DFT results

tetragonal CoPt5Zn4 (space group P4/mmm, tetragonal)
functional: PBEsol+DMFT
electronic heat capacity coefficient γ: 59.11 mJ/(mol K²)

tetragonal Pd5CdSb (space group P4/mmm, tetragonal)
functional: r²SCAN, harmonic, at constant volume
harmonic heat capacity at 298 K by r2SCAN: 168.7 J/(mol K)

monoclinic SrGeS2 (space group Pm, monoclinic)
functional: r²SCAN
vibrational entropy (50 K): 14.8 J/(mol K)
vibrational entropy (100 K): 47.2 J/(mol K)
vibrational entropy (200 K): 100.0 J/(mol K)
vibrational entropy (298 K): 136.0 J/(mol K)
vibrational entropy (600 K): 203.2 J/(mol K)
vibrational entropy (1000 K): 254.0 J/(mol K)

tetragonal Nb2Co2GaBi (space group I-42d, tetragonal)
functional: r²SCAN
isochoric heat capacity (50 K): 30.6 J/(mol K)
isochoric heat capacity (100 K): 84.0 J/(mol K)
isochoric heat capacity (200 K): 126.6 J/(mol K)
isochoric heat capacity (298 K): 138.6 J/(mol K)
isochoric heat capacity (600 K): 147.0 J/(mol K)
isochoric heat capacity (1000 K): 148.8 J/(mol K)

hexagonal TiP (titanium phosphide) (space group P-6m2, hexagonal)
functional: PBEsol+DMFT
electronic heat capacity coefficient γ: 10.498 mJ/(mol K²)

MgZrPd2 (space group Fm-3m)
functional: r²SCAN
energy above hull: 0.0 meV/atom
cohesive energy: 4.60 eV/atom
states at Fermi level: 0.59 per eV per atom
unenhanced Sommerfeld coefficient: 5.56 mJ/(mol K²)
density: 7.88 g/cm³

monoclinic YCu3V4O12 (space group C2/m, monoclinic)
functional: r²SCAN+U
energy above hull: 41 meV/atom
states at Fermi level: 0.12 per eV per atom
unenhanced Sommerfeld coefficient: 5.6 mJ/(mol K²)
density: 5.74 g/cm³

monoclinic GaRuO4 (space group P21/c, monoclinic)
functional: r²SCAN
isochoric heat capacity (50 K): 9.6 J/(mol K)
isochoric heat capacity (100 K): 37.2 J/(mol K)
isochoric heat capacity (200 K): 83.4 J/(mol K)
isochoric heat capacity (298 K): 109.8 J/(mol K)
isochoric heat capacity (600 K): 137.4 J/(mol K)
isochoric heat capacity (1000 K): 144.6 J/(mol K)

VZn3Ga3 (space group R-3m)
functional: PBEsol+DMFT
electronic heat capacity coefficient γ: 4.977 mJ/(mol K²)

Nb4V2Si5 (space group Ibam)
functional: r²SCAN+DMFT at 600 K with a fixed double counting
magnetic ions' share of the states at the poorer edge of the gap by DMFT, taken as 0 if there is no gap or a wide band sets it: 0.00 %
electronic heat capacity coefficient by DMFT: 16.8 mJ/(mol K²)

CaAuAs (space group P63/mmc)
functional: r²SCAN
energy above hull: 0.0 meV/atom
cohesive energy: 3.78 eV/atom
states at Fermi level: 0.03 per eV per atom
unenhanced Sommerfeld coefficient: 0.21 mJ/(mol K²)
density: 7.72 g/cm³
formation energy with spin-orbit coupling: -1.001 eV/atom

monoclinic ZrTi2Rh4As4 (space group Pm, monoclinic)
functional: r²SCAN
energy above hull: 108 meV/atom
cohesive energy: 5.25 eV/atom
states at Fermi level: 0.70 per eV per atom
unenhanced Sommerfeld coefficient: 18.3 mJ/(mol K²)
density: 8.20 g/cm³

tetragonal MgPt5Pd2 (space group I4/mmm, tetragonal)
functional: PBEsol+DMFT
electronic heat capacity coefficient γ: 15.600 mJ/(mol K²)

fluorite-type iron disilicide (FeSi2), +1.2% biaxial strain in the (001) plane
functional: PBEsol+DMFT
electronic heat capacity coefficient γ: 9.228 mJ/(mol K²)

orthorhombic CeGa (space group Cmcm, orthorhombic)
functional: r²SCAN
energy above hull: 0.0 meV/atom
cohesive energy: 4.02 eV/atom
states at Fermi level: 1.07 per eV per atom
unenhanced Sommerfeld coefficient: 5.04 mJ/(mol K²)
density: 6.61 g/cm³

orthorhombic ScZr2TiCo2 (space group Ibam, orthorhombic)
functional: r²SCAN
energy above hull: 157 meV/atom
cohesive energy: 5.03 eV/atom
states at Fermi level: 0.92 per eV per atom
unenhanced Sommerfeld coefficient: 13.08 mJ/(mol K²)
density: 6.15 g/cm³

monoclinic Sr3Ag8Zn3 (space group C2/m, monoclinic)
functional: r²SCAN
energy above hull: 34 meV/atom
cohesive energy: 2.55 eV/atom
states at Fermi level: 0.38 per eV per atom
unenhanced Sommerfeld coefficient: 12.6 mJ/(mol K²)
density: 7.20 g/cm³

Ba3CaSn2 (space group Ibam)
functional: r²SCAN
isochoric heat capacity (50 K): 93.6 J/(mol K)
isochoric heat capacity (100 K): 129.6 J/(mol K)
isochoric heat capacity (200 K): 144.0 J/(mol K)
isochoric heat capacity (298 K): 147.0 J/(mol K)
isochoric heat capacity (600 K): 148.8 J/(mol K)
isochoric heat capacity (1000 K): 149.4 J/(mol K)

GeTeS (space group P21/c)
functional: r²SCAN+D4, harmonic
ratio of the lowest phonon gap's upper edge to its lower (1 if there is no gap) by r2SCAN: 1.25
zero-point energy by r2SCAN: 32.5 meV per atom
vibrational entropy at 298 K by r2SCAN: 114.0 J/(mol K)

MnAl2O4 spinel (space group Fd-3m)
functional: r²SCAN+U
vibrational entropy (50 K): 2.1 J/(mol K)
vibrational entropy (100 K): 14.0 J/(mol K)
vibrational entropy (200 K): 52.5 J/(mol K)
vibrational entropy (298 K): 93.8 J/(mol K)
vibrational entropy (600 K): 193.2 J/(mol K)
vibrational entropy (1000 K): 276.5 J/(mol K)
expt.: standard entropy = 118.7 J/(mol K) (298.15 K, relaxation calorimetry)

monoclinic K3PaPu2S6 (space group C2/m, monoclinic)
functional: r²SCAN+rVV10
energy above hull: 6 meV/atom
cohesive energy: 4.87 eV/atom
states at Fermi level: 0.61 per eV per atom
unenhanced Sommerfeld coefficient: 17.4 mJ/(mol K²)
density: 5.31 g/cm³
formation energy with spin-orbit coupling: -1.896 eV/atom

orthorhombic ZrPdCu2 (space group Cmcm, orthorhombic)
functional: r²SCAN
energy above hull: 55 meV/atom
cohesive energy: 4.77 eV/atom
states at Fermi level: 0.44 per eV per atom
unenhanced Sommerfeld coefficient: 4.12 mJ/(mol K²)
density: 9.13 g/cm³

monoclinic CuMnPtO6 (space group C2/c, monoclinic)
functional: r²SCAN+U
energy above hull: 126 meV/atom
states at Fermi level: 0.25 per eV per atom
unenhanced Sommerfeld coefficient: 5.40 mJ/(mol K²)
density: 7.40 g/cm³
formation energy with spin-orbit coupling: -0.922 eV/atom

trigonal AgZn3ScSe5 (space group P3m1, trigonal)
functional: PET-MAD, harmonic, at constant volume, on a structure that the potential relaxed and DFT didn't
harmonic heat capacity at 298 K by a learned potential: 238 J/(mol K)